We ran DFT (LDA) on chalcopyrite-type zinc tin antimonide (+2.4% biaxial strain in the (001) plane) (remark: without LO-TO splitting) and found that its ω_max(Γ) is 202 cm^-1.

We ran r2SCAN+rVV10 on cubic cesium neptunium bromide (Cs2NpBr6) (#225) (remark: without LO-TO splitting) and found that its ω_max(Γ) is 195 cm^-1.

When rhombohedral niobium chromium nitride (Nb3CrN4) (#166) is calculated with SevenNet-l3i5 (machine-learned potential) (remark: without LO-TO splitting), the ω_max(Γ) is 562 cm^-1.

When Pt6ZnSb (Fm-3m) is calculated with DFT-HSE06 (remark: without LO-TO splitting), the ω_max(Γ) is 197 cm^-1.

When trigonal sodium lithium actinium phosphide (NaLi2AcP2) (#164) (-1.5% biaxial strain in the (0001) plane) is calculated with DFT-PBEsol (remark: without LO-TO splitting), the ω_max(Γ) is 397 cm^-1.

We ran SevenNet-0 (machine-learned potential) on tetragonal strontium platinum germanide (SrPtGe3) (#107) (at 5 GPa) (remark: without LO-TO splitting) and found that its ω_max(Γ) is 222 cm^-1.

We ran SOGGA on rock-salt indium mononitride (#225) (-2.4% biaxial strain in the (110) plane) (remark: without LO-TO splitting) and found that its ω_max(Γ) is 371 cm^-1. As measured, InN (F-43m) has a highest zone-centre phonon of 457 cm⁻¹ (film, Raman scattering).

We ran rVV10 on beta-V2O5 (P21/m) (+1.2% uniaxial strain along [100]) (remark: without LO-TO splitting) and found that its ω_max(Γ) is 1044 cm^-1. Experiment gives unstrained V2O5 (P21/m) a highest zone-centre phonon of 1017 cm⁻¹ (powder, Raman spectroscopy).

When hexagonal aluminum nickel silicide (Al2NiSi) (#194) is calculated with MACE-MPA-0 (machine-learned potential) (remark: without LO-TO splitting), the ω_max(Γ) is 359 cm^-1.

When cubic silicon dicarbodiimide (#224) is calculated with DFT-r2SCAN (remark: has imaginary modes; without LO-TO splitting), the ω_max(Γ) is 2459 cm^-1.

We ran DFT-PBEsol on monoclinic intermetallic Y2PtGa3 (#8) (remark: without LO-TO splitting) and found that its ω_max(Γ) is 217 cm^-1.

When rhombohedral lutetium thallium selenide (LuTlSe2) (#166) is calculated with DFT-PBEsol (remark: without LO-TO splitting), the ω_max(Γ) is 165 cm^-1.